RbV3O8 in P21/m
functional: HSE06
calculated energy gap: 3.46 eV

hexagonal GdPt2Sn in No. 194
functional: r²SCAN
CIELAB lightness L*: 69
colour parameter a*: 7
color parameter b*: 4
C* value in CIELAB color space: 8

SnxZr1−xSe2 (x = 0.242) in No. 164, random alloy
functional: r²SCAN+rVV10
average Sn–Se nearest-neighbor distance: 2.71 Å
average Zr–Se nearest-neighbor distance: 2.70 Å

tetragonal lithium peroxide in No. 136, -1% (001) biaxial strain
functional: r²SCAN
average volume per atom: 9.4 A^3/atom
observed: unstrained LiO (P63/mmc): volume = 8.37 Å³/atom (diffraction)

orthorhombic IrRh5 in No. 65
functional: r²SCAN
C11: 477 GPa
C12: 209 GPa
C13: 210 GPa
C22: 474 GPa
C23: 209 GPa
C33: 475 GPa

C15 LaPt2 in Fd-3m
functional: r²SCAN
plasma frequency: 3.1 eV
root mean square electron velocity on the Fermi surface: 0.50 ×10⁶ m/s
total density of states at EF (spin up + spin down): 0.30 per eV per atom
λ: 0.22
electron–phonon transport coupling constant λtr: 0.22
median phonon energy weighted by α_tr²F(ω)/ω: 8.5 meV

hexagonal Bi2O9Si3 in No. 176, native oxygen interstitial
functional: HSE06
remark: further charges may be stable
(0/-1) CTL above the VBM: 1.70 eV
(0/-1) CTL below the CBM: 3.38 eV
(-1/-2) CTL above the VBM: 2.35 eV
(-1/-2) CTL below the CBM: 2.73 eV

B2 IrAl in Pm-3m
functional: PBEsol + SOC
ħω_max: 54 meV

largely disordered Sr3Ni on amorphous Al2O3
functional: r²SCAN
remark: a learned potential made the glass; this method failed its lab check
WF_eff: 3.054 eV

orthorhombic Co6Sn6Y in No. 71, 119Sn Mössbauer spectrum
functional: r²SCAN
site-averaged isomer shift δIS (CaSnO3 or SnO2 reference): 1.70 mm/s

SrGe5Br12 in C2/m
functional: r²SCAN+rVV10
NN Ge–Br separation: 2.81 Å
NN Sr–Br separation: 3.01 Å

tetragonal MnTa2Ti in No. 123
functional: r²SCAN
NN Ta–Mn separation: 2.64 Å
NN Ti–Ta separation: 2.85 Å

TiSi3C4 in P3m1, at 5 GPa
functional: r²SCAN
dilatation ΔV/V: -2.278 %

tetragonal Ag2InS4Sr in No. 121
functional: r²SCAN
EFG Vzz (In): -2.00 ×10²¹ V/m²
quadrupole asymmetry parameter for indium: 0.00
magnitude of e²qQ/h at the In site: 37.4 MHz
max. NQR freq. (In): 6.24 MHz
EFG Vzz (S): -10.8 ×10²¹ V/m²
quadrupole asymmetry parameter for sulfur: 0.24

orthorhombic CuMg14O16V in No. 47
functional: r²SCAN+U
magnetic moment on the copper atom: -0.40 μ_B
magnetic moment on the vanadium atom: 1.93 μ_B

orthorhombic NiPt2Si3Zr3 in No. 44
functional: HSE06
calculated energy gap: 1.29 eV